DFT results

| Crystal | Space group | Theory | Result | measured |
|---|---|---|---|---|
| Y₂Zr | No. 139 | r2SCAN | largest spin moment within a sphere 0.67 μB | - |
| MnAl2Te4 | P-42m | r2SCAN+rVV10 | largest spin moment within a sphere 4.35 μB | - |
| SrFe₂Sn₂ | No. 59 | r2SCAN | largest spin moment within a sphere 2.99 μB | - |
| CaLa₄Fe | No. 11 | r2SCAN | largest spin moment within a sphere 2.42 μB | - |
| CoAuSnSe₃ | No. 63 | r2SCAN | largest spin moment within a sphere 0.82 μB; best other order less best altermagnet -131 meV per magnetic atom | - |
| Zr₂MnIr₃ | No. 166 | r2SCAN | largest spin moment within a sphere 3.21 μB | - |
| Cs2InPuBr6 | P21/c | r2SCAN+U | largest spin moment within a sphere 4.81 μB; best other order less best altermagnet -1.5 meV per magnetic atom | - |
| Mo₃CrB₄ | No. 44 | r2SCAN | largest spin moment within a sphere 1.55 μB | - |
| Na₂ZnCoF₆ | No. 14 | r2SCAN+U | largest spin moment within a sphere 2.64 μB; best other order less best altermagnet -0.2 meV per magnetic atom | - |
| TiV₂Pd₈ | No. 12 | r2SCAN | largest spin moment within a sphere 1.74 μB | - |
| CaMnN₃ | No. 63 | r2SCAN | largest spin moment within a sphere 1.54 μB | - |
| RbCaCuF₆ | No. 74 | r2SCAN | largest spin moment within a sphere 1.17 μB; mean spin splitting in the top 1 eV of filled states 0.017 eV; mean spin splitting in the bottom 1 eV of empty states 0.009 eV; best other order less best altermagnet 4.9 meV per magnetic atom | - |
| Ca₃ZnMnO₆ | No. 167 | r2SCAN+U | largest spin moment within a sphere 2.58 μB; mean spin splitting in the top 1 eV of filled states 0.015 eV; mean spin splitting in the bottom 1 eV of empty states 0.005 eV; best other order less best altermagnet 1.5 meV per magnetic atom | ordered moment = 2.36 μB (for Mn, at 5 K, by neutron diffraction, on a powder) |
| CoPO₄ | No. 62 | r2SCAN+U | largest spin moment within a sphere 2.98 μB; mean spin splitting in the top 1 eV of filled states 0.019 eV; mean spin splitting in the bottom 1 eV of empty states 0.006 eV | ordered moment = 3.1 μB (for Co, neutron powder diffraction) |
| NaFe₃(SO₄)₂(OH)₆ | No. 5 | r2SCAN+U | largest spin moment within a sphere 4.04 μB | - |
| UNi₅Ge₃ | No. 62 | r2SCAN | largest spin moment within a sphere 2.18 μB; best other order less best altermagnet -8.6 meV per magnetic atom | - |
| GdPtGe | No. 62 | r2SCAN | largest spin moment within a sphere 7.06 μB; best other order less best altermagnet -4.1 meV per magnetic atom | - |
| RaMn2As2 | I4/mmm | r2SCAN+rVV10 | largest spin moment within a sphere 3.94 μB | - |
| LiCo6P4 | P-6m2 | r2SCAN | largest spin moment within a sphere 0.65 μB | - |
| Mn₂P₄O₁₃ | No. 15 | r2SCAN+U+rVV10 | largest spin moment within a sphere 3.31 μB; best other order less best altermagnet -2.5 meV per magnetic atom | - |
| Mg3TiCo2 | Fd-3m | r2SCAN | largest spin moment within a sphere 1.18 μB; best other order less best altermagnet -79 meV per magnetic atom | - |
| ScZrFeIr | No. 216 | r2SCAN | largest spin moment within a sphere 1.56 μB | - |
| Mn₃O₄ | No. 141 | r2SCAN+U | largest spin moment within a sphere 4.03 μB; mean spin splitting in the top 1 eV of filled states 0.038 eV; mean spin splitting in the bottom 1 eV of empty states 0.011 eV | ordered moment = 3.05 μB (hausmannite, for Mn, 29 K, octahedral B site) |
| Mn₃Co₂ | No. 166 | r2SCAN | largest spin moment within a sphere 3.41 μB | - |